DFT results

* orthorhombic CaCl2 (Pnnm): HSE06 calculated bandgap energy 6.9 eV; vs experimental value: band gap 10.5 eV (single crystal, XPS and quantum yield)
* PtInSn (F-43m): r2SCAN hyperbolic window width ΔE 0.00 eV, C* (CIE L*C*h) 7, L* 75, a* (CIE 1976 L*a*b*) -1, b* component in CIE L*a*b* color space -7, lowest principal plasma energy 6.79 eV
* iron niobium chloride (FeNbCl6) (C2): r2SCAN+U+rVV10 ρ 3.05 g/cm³, formation energy ΔE_cp relative to the most competing phases 39 meV per atom
* FeOF (iron oxyfluoride) (Pmn21): PBE total magnetic moment per atom 1.7 Bohr magnetons per atom
* Sc-Pd compound Sc2Pd (I4/mcm): PBE largest local moment 0.20 μ_B, magnetization 0.14 T, absolute DOS spin polarization at E_F 48 %, E(lowest non-FM order) − E(FM) 3 meV per magnetic atom
* UN2 (uranium dinitride) (Fm-3m): r2SCAN ρ 12.12 g/cm³, E_coh 6.57 eV/atom; vs experimental value: density 11.73 g/cm³ (cubic, theoretical density)
* Hf2ZrW3N6 (P3): PBE (remark: doubtful: it includes the strain energy of another functional's geometry) formation enthalpy -1.1 eV/atom
* iron technetium fluoride (FeTcF7) (P-1), transition: Néel: PBE force theorem force-theorem Weiss temperature -708 K, magnon bandwidth from the magnetic force theorem 128 meV, magnon velocity from the magnetic force theorem 42.8 km/s
* β-cristobalite silica (I-42d), +2.25% biaxial strain in the (001) plane: PET-OMAD-S (machine-learned potential) volume 16 Å3/atom; vs experimental value: unstrained SiO2 (P3221): volume 12.55 Å³/atom (diffraction)
* CaNi3Si2 (P6/mmm): r2SCAN total magnetic moment per atom 0.0 Bohr magnetons per atom
* 4H-Cu (P63/mmc): PBEsol cell parameter a 2.520 Å, unit-cell edge length c 8.204 Å, ρ 9.357 g/cm³, mean distance to the closest neighbouring atom 2.515 Å, shortest nearest-neighbor distance 2.515 Å; vs experimental value: Cu (Fm-3m): density 8940 kg/m³ (annealed)
* CsMnCl3 (cesium manganese chloride) (R-3m): r2SCAN+U+rVV10 ρ 3.55 g/cm³, formation energy ΔE_cp relative to the most competing phases -23 meV per atom; vs experimental value: density 3.48 g/cm³ (CsMnCl3 I (rhombohedral, 9-layer), immersion)